At the r2SCAN meta-GGA level, InNa5O4 (P-4m2) shows a density of 3.19 g/cm³, an energy above competing phases of 48 meV/atom and a cohesive energy of 3.43 eV/atom.
At the r2SCAN meta-GGA level, Cr2Ba3O8 (C2) shows an energy of formation of -2.73 eV/atom.
At the HSE06 hybrid DFT level, GaGeSbO6 (P42nm) shows a net moment of 0.00 μB/atom.
According to r2SCAN+rVV10, SrY2IrPt (Pmmn) (no spin) has an energy of formation of -0.81 eV/atom.
At the r2SCAN+U level, MnO5Se (C2/c) shows a density of 4.23 g/cm³ and an energy above competing phases of 108 meV/atom.
At the HSE06 hybrid DFT level, ZnLaNS (P63mc) shows an energy of formation of -1.32 eV/atom.
According to r2SCAN meta-GGA, AlRu2Ta3 (P4/mmm) has an elastic constant C33 of 274.1 GPa, an elastic constant C44 of 86.96 GPa, a Drude plasma energy (mean over directions) of 3.898 eV, a Drude plasma energy (in the basal plane) of 4.558 eV, a Drude plasma energy (along c) of 2.007 eV and a resistivity times mean free path, ρλ (mean over directions) of 14.40 10⁻¹⁶ Ω m².
According to PET-OMAD-S (machine-learned potential), Ca2AsBr (R-3m) has a lowest optical phonon at the zone centre (negative if imaginary) of 65.75 cm⁻¹, a mean lattice thermal conductivity at 300 K of 1.527 W/(m K), a lattice thermal conductivity across the c axis at 300 K of 1.738 W/(m K), a lattice thermal conductivity along the c axis at 300 K of 1.105 W/(m K) and a mean lattice thermal conductivity at 300 K with a single isotope of each element of 1.539 W/(m K).
At the HSE06 hybrid DFT level, ZrHfSeS5 (Pm) shows a calculated band gap of 1.05 eV.
In experiments on NbB (Cmcm), the resistivity is 64.5 μΩ cm (CrB type, ceramic, hot-pressed). According to r2SCAN meta-GGA, CrB-type NbB (Cmcm) has a phonon-limited resistivity at 300 K of 9.7 μΩ cm.
According to DFT (PBEsol), Al2CuRh (P4/mmm) has a density of states within about 0.2 eV of the Fermi level of 0.293 states/eV per atom, a mean Fermi velocity of 7.180 10⁵ m/s, a shear modulus (Hill average) of 72.68 GPa, a Young's modulus (Hill average) of 190.3 GPa, an elastic constant C11 of 228.1 GPa and an elastic constant C12 of 132.2 GPa.
According to DFT (PBE), V2BaH2 (P-3m1) has an energy of formation of 0.43 eV/atom.
At the r2SCAN meta-GGA level, Ga8Tc3Pa3 (Immm) shows an energy of formation of -0.42 eV/atom.
According to HSE06 hybrid DFT, tetragonal KN3 (I4/mcm) has a net moment of 0.00 μB/atom.
According to r2SCAN+U, Pd2FeNaO6 (P21/m) has a calculated band gap of 0.31 eV.
At the r2SCAN meta-GGA level, Sc3Hg2K3O8 (P-1) shows a bulk modulus of 64 GPa.
Measurements on VZn3 (Pm-3m) find a volume of 14.24 Å³/atom (diffraction). At the r2SCAN meta-GGA level, VZn3 (Pm-3m) (no spin) shows a volume of 13.5 Å³/atom.
At the DFT (PBEsol) level, NaZn3 (Pm-3m) shows a lowest optical phonon at the zone centre (negative if imaginary) of 73.27 cm⁻¹.
At the r2SCAN meta-GGA level, GaReRu2 (Fm-3m) shows a net moment of 0.00 μB/atom.
At the DFT (PBEsol) level, W2VTa (P4/mmm) (keeping the TaNbW2 lattice) shows a resistivity times mean free path, ρλ (in the basal plane) of 6.131 10⁻¹⁶ Ω m² and a resistivity times mean free path, ρλ (along c) of 6.231 10⁻¹⁶ Ω m².
Experiment gives LiB3O5 (Pna21) a volume of 9.11 Å³/atom (198 K, diffraction). According to r2SCAN meta-GGA, LiB3O5 (C2) has a volume of 9.4 Å³/atom.
When PdK2C2 (P-3m1) is measured, the smallest direct gap is 2.55 eV (powder, diffuse reflectance). According to r2SCAN meta-GGA, PdK2C2 (P63/mmc) has a calculated least direct gap of 1.58 eV.
At the r2SCAN+rVV10 level, Sr2TeCl2 (P-3m1) shows a density of 3.93 g/cm³, an energy above competing phases of 16 meV/atom and a cohesive energy of 4.36 eV/atom.
Measurements on YS (Fm-3m) at ambient pressure find a volume of 20.65 Å³/atom (diffraction). At the r2SCAN meta-GGA level, rock salt YS (Fm-3m) (at p = 1 GPa) shows a volume of 20.9 Å³/atom.